First-principles data

Formula  Symmetry  Theory  Computed band gap [eV]  measured
Ca2PtSi2  C2/m  r2SCAN  0.0  -
In4AlP5  R3m  BEEF-vdW  0.8  Al0.2In0.8P (P63mc): band gap = 1.8 eV (nanostructure, 300 K, broad cathodoluminescence peak assigned to the shell)
rhombohedral CdCr<sub>2</sub>TiO<sub>6</sub>  R3, rhombohedral  PBEsol  1.0  -